First-principles data

| formula | space group | system | functional | remark | static dielectric constant | lab value |
|---|---|---|---|---|---|---|
| Ba₂Cu₂HfSe₅ | C2/m | - | r²SCAN+rVV10 | - | 27 | - |
| 2H-ZnSe | - | - | PBEsol | doubtful | 10 | ZnSe (zincblende, F-43m): static permittivity = 9.2 |
| TiO₂ | Pnma | - | r2SCAN | - | 27 | TiO2 (rutile, P42/mnm): static permittivity = 96 |
| wurtzite ZnS | P6₃mc | - | PBE | - | 9 | ZnS (F-43m): static permittivity = 8.9 (300 K, oscillator fit to infrared reflectivity) |
| Li₂PbO₃ | C2/c | - | r2SCAN | - | 28 | - |
| ordered AlP₀.₅As₀.₅ | R3m | +3% [0001] uniaxial strain, lateral dimensions fixed | PBEsol | - | 11 | - |
| perovskite-type RbNbO₃ | Amm2 | - | HSE06 | - | 37 | static permittivity = 76 (powder, 200 K, dielectric measurement) |
| Lu₃GaO₆ | Cmc2₁ | - | LDA | - | 13 | - |
| ScI₃Cl₂ | C2/c | - | r²SCAN+rVV10 | - | 9 | - |
| Na₅SbS₄I₂ | Amm2 | - | r²SCAN+rVV10 | - | 7 | - |
| Bi(IO₃)₃ | R3̄ | - | r²SCAN+rVV10 | - | 16 | - |
| ordered In₀.₅AlGa₀.₅O₃ | R3 | (0001) in-plane biaxial strain of +3% | PBE | - | 16 | - |
| Na₇Lu₃Ti₂O₁₂ | P2 | - | HSE06 | - | 18 | - |
| Sr4ICl7 | Pm | - | LDA | - | 11 | - |
| Na₅LuMo₄O₁₆ | I4₁/a | - | r2SCAN | - | 8 | - |
| TlCuHfSe₃ | Cmcm | - | r²SCAN+rVV10 | - | 39 | - |
| KLiTiO₃ | C2/c | - | HSE06 | - | 12 | - |
| Rb2ZrF6 | P-3m1 | - | PBE | - | 10 | - |
| CaC2-type BaO₂ | - | - | PBEsol | - | 16 | static permittivity = 10.7 (C11, at 2 MHz) |
| CsKCl2 | R-3m | - | PBEsol | - | 6 | - |
| PtSnS | Pca21 | - | r2SCAN | - | 23 | - |
| NbVO₅ | Pna2₁ | - | r2SCAN | - | 77 | - |
| orthorhombic SiS₂ | - | P = 2 GPa | PBE+D3(BJ) | - | 6 | - |
| InAl2N3 | P3m1 | -1.5% biaxial strain in the (0001) plane | PBEsol | doubtful | 10 | - |
| LuBiMoO₆ | Pca2₁ | - | r2SCAN | - | 21 | - |
| LiAlBr₄ | Cmcm | - | LDA | - | 7 | - |
| Ba2HfO4 | I4/mmm | - | PBE | doubtful | 30 | - |
| hexagonal La₂O₃ | - | (0001) in-plane biaxial strain of +1.5% | PBEsol | - | 28 | unstrained La2O3 (P-3m1): static permittivity = 30 (approximate value) |
| PbCN₂ | Pnma | - | r2SCAN | - | 42 | - |
| Ra3Ga3NbSi2O14 | P321 | - | r2SCAN | - | 12 | - |
| PaSnN₃ | R3c | - | r2SCAN | - | 31 | - |
| Ar₂BiScF₆ | Fm3̄m | - | r2SCAN | - | 12 | - |